* CdPbBr$_4$, isolated sheet, in-plane ε$_{xx}$ = ε$_{yy}$ = +1%: GLLB-SC computed band-gap energy 4.76 eV
* ScRh3B (Cm), no spin: r²SCAN computed band-gap energy 0.00 eV
* Pb3(CO3)2F2 (C2): HSE06 computed band-gap energy 5.00 eV
* tellurium trioxide (Fddd): PBE computed band-gap energy 1.96 eV [measured: TeO3 (VF3-type rhombohedral (phase I, beta-TeO3), R-3c): band gap = 3.25 eV (powder)]
* HfO2, (100) film, about 9 Å thick, with Sn for the outermost Hf: HSE06 computed band-gap energy 1.90 eV
* AlAgP$_2$Se$_6$ (C2): HSE06 computed band-gap energy 2.02 eV [measured: AlAgP2Se6 (monoclinic): band gap = 2.42 eV]
* ZnCdBa$_4$P$_4$ (Cm): DD-RSH-CAM with spin-orbit coupling computed band-gap energy 1.26 eV
* lithium diselenide (P6$_3$/mmc): r²SCAN computed band-gap energy 0.48 eV
* anatase TiO2 (I41/amd): TPSS computed band-gap energy 2.21 eV [measured: band gap = 3.2 eV (anatase, bulk)]
* Ga$_4$SnSe$_7$ (Pc), ε = +1% along [001], all other strain components zero: vdW-DF-C09 computed band-gap energy 1.70 eV [measured: unstrained Ga4SnSe7 (Pc): band gap = 2.55 eV]
* CuBi$_2$KS$_4$ (R3m): r²SCAN computed band-gap energy 0.33 eV
* AlY$_3$N$_4$ (R$\bar{3}$m): r2SCAN+rVV10 computed band-gap energy 0.74 eV
* Fe$_5$B (Cmcm): r²SCAN computed band-gap energy 0.00 eV
* metavanadic acid (C2): r2SCAN+rVV10 computed band-gap energy 1.98 eV
* B$_2$NP (P$\bar{4}$m2), -1% [001] uniaxial strain: HSE06@PBE computed band-gap energy 1.33 eV
* LuKO$_2$ (R$\bar{3}$m): HSE06 computed band-gap energy 5.38 eV
* Mn$_3$F$_8$ (C2): r2SCAN+U computed band-gap energy 1.52 eV
* ScLuP$_2$O$_8$ (I$\bar{4}$m2): HSEsol computed band-gap energy 6.51 eV
* LuZnSn (F-43m): LDA computed band-gap energy 0.00 eV
* scandium(III) selenide (Immm): HSE06 computed band-gap energy 1.45 eV [measured: Sc2Se3 (Fddd): band gap = 2.13 eV]
* HgZnCr2O8 (C2/m): r²SCAN computed band-gap energy 1.97 eV
* GaInN$_2$ (R3m): r2SCAN+SOC computed band-gap energy 0.56 eV [measured: In0.5Ga0.5N (alloy, wurtzite, P63mc): band gap = 1.75 eV (film, 295 K, optical absorption)]
* Mo$_3$SSe$_5$ (Cm): HSE06@PBE computed band-gap energy 1.18 eV
* rock-salt CaO (Fm-3m), +1.2% biaxial strain in the (001) plane: PBE computed band-gap energy 3.63 eV [measured: unstrained CaO (NaCl type, Fm-3m): band gap = 7.0 eV (approximate value)]